DFT results

Pd₅NiGe₄ (No. 6) (-1.5% uniaxial strain along [100]) was studied in HSE12s, where its computed band gap equals 0.0 eV.

Within r2SCAN+SOC, negative charge carriers (e⁻) in CaZn(AsO₄)F (No. 15) is found to have a Seebeck coefficient at 600 K (doping 1e+18 per cm³) of -474 μV/K, a Seebeck coefficient at 600 K (doping 1e+19 per cm³) of -279 μV/K and a Seebeck coefficient at 600 K (doping 1e+20 per cm³) of -110 μV/K.

Y₂Ni₃PtP₄ (No. 115) was studied in r²SCAN, where its states at Fermi level with spin-orbit coupling equals 0.35 per eV per atom and its cohesive energy with spin-orbit coupling equals 5.09 eV/atom.

rubidium copper trichloride (RbCuCl₃) (No. 15) (at 300 K) was studied in r2SCAN+rVV10, where its cubic forces at classical thermal displacements percent of harmonic equals 25, its four phonon percent of heat carrying phonons scattering equals 19 and its tunnelling percent of conductivity equals 33.

Ru₂RhAl₃ (No. 123) was studied in r²SCAN, where its width of hyperbolic range equals 0.00 eV and its mean interband ε2 from 800 to 2500 nm equals 14.

Te3Se (C2/m) was studied in r2SCAN+rVV10, where its volume equals 30 Å³ per atom.

K3Ca2RhO6 (C2/m) was studied in r²SCAN, where its field gradient Vzz (Ca) equals 3.47 ×10²¹ V/m², its field gradient's asymmetry (Ca) equals 0.12, its quadrupole coupling size (Ca) equals 3.43 MHz, its highest NQR line (Ca) equals 0.733 MHz, its field gradient Vzz (Rh) equals 14.5 ×10²¹ V/m² and its field gradient's asymmetry (Rh) equals 0.07.

A defect pair of Hf substituting for Si and an interstitial K atom in low quartz (silica) was studied in r²SCAN (remark: the host may rearrange around Hf_Si–K_i(0)), where its metastable transition level above valence band (+1/0) equals 5.84 eV.

C₂₈H₃₄N₄O₄ (No. 2) was studied in r2SCAN+rVV10 shifted to the HSE06 gap, where its computed onset above band gap equals 0.05 eV, its onset of direct absorption at 10 per μm equals 3.39 eV and its direct absorption at 589 nm equals 0.00 per μm.

Within r²SCAN, Sc8P3NSe4 (R-3m) is found to have a colour CIELAB (L*) of 61, a colour CIELAB (a*) of -1, a colour CIELAB (b*) of -2 and a colour CIELAB (C*) of 2.

Ti₃Co₅ (No. 65) (-0.5% uniaxial strain along [001]) was studied in PBEsol+DMFT, where its largest lasting moment of a d shell in the paramagnet equals 0.309 μB, its largest instantaneous moment of a d shell equals 1.615 μB and its mass enhancement of the quasiparticles equals 1.489.

Ca₂LaRhPt₂Pb₃ (No. 38) was studied in r²SCAN, where its reflectance (450 nm) equals 48 %, its reflectance (550 nm) equals 51 %, its reflectance (633 nm) equals 53 % and its reflectance (650 nm) equals 53 %.

Within r2SCAN+rVV10, C6H12N4OS (P-1) is found to have an energy above hull of 252 meV/atom, a cohesive energy of 4.25 eV/atom and a density of 1.47 g/cm³.

Within r2SCAN+U, NaSrCeF₆ (No. 143) is found to have an energy above hull of 0.0 meV/atom and a density of 4.83 g/cm³.

Valence-band holes in vacancy-ordered double perovskite cesium hexachlorostannate was studied in HSE06+SOC, where its Seebeck coefficient at 300 K (doping 1e+18 per cm³) equals 726 μV/K, its Seebeck coefficient at 300 K (doping 1e+19 per cm³) equals 528 μV/K, its Seebeck coefficient at 300 K (doping 1e+20 per cm³) equals 331 μV/K and its Seebeck coefficient at 300 K (doping 1e+21 per cm³) equals 144 μV/K.

Fe₂Pd₉Sn (No. 123) was studied in r²SCAN, where its states at the Fermi level equals 0.46 per eV per atom.

Within v2-sregTM, YCo2B2 (Fddd) is found to have a density of states within about 0.2 eV of the Fermi level of 0.463 states/eV per atom.

Within r²SCAN, the Re/Cd₂SeTe(001) interface is found to have an interface energy of 1.49 J/m².

Within r²SCAN, Sr₂PtCuIn₄ (No. 38) (remark: metallic, and in good metals electrons carry most of the heat) is found to have a bulk over shear modulus of 1.83, a longitudinal sound speed of 3.44 km/s, a transverse sound speed of 1.93 km/s, a mean sound speed of 2.15 km/s, a Debye temperature of 220 K and a minimum lattice thermal conductivity of 0.48 W/(m K).

Within HSE06 with r2SCAN's spin-orbit shift, a vertical WSeS/PtSe₂ heterostructure of monolayers is found to have a computed lower sheet's gap of 1.74 eV and a computed upper sheet's gap of 1.90 eV.

Within r²SCAN, PtSiS (No. 29) is found to have a highest phonon frequency of 485 cm-1, a highest longitudinal phonon frequency at gamma of 485 cm-1, a mean phonon frequency of 275 cm-1, a Debye temperature of the mean phonon frequency of 528 K, a widest phonon gap of 66 cm-1 and a zero point energy of 51.2 meV/atom.

Within r²SCAN, Na₃WN₃ (No. 9) is found to have an elastic constant (C11) of 89.8 GPa, an elastic constant (C12) of 48.7 GPa, an elastic constant (C13) of 32.8 GPa, an elastic constant (C22) of 86.9 GPa, an elastic constant (C23) of 29.9 GPa and an elastic constant (C33) of 122 GPa.

When In6S7 (P21/m) is measured, the band gap is 0.64 eV (single crystal, electrical conductivity and Hall coefficient against temperature). Within HSE06, hexaindium heptasulfide (In₆S₇) (No. 11) is found to have a computed band gap of 0.9 eV.

Within r2SCAN+rVV10, Zn₄MnTe₅ (No. 82) (at 300 K) is found to have a frequency below which heat is carried in 100 nm grains (50%) of 44 cm-1 and a frequency below which heat is carried in 100 nm grains (90%) of 93 cm-1.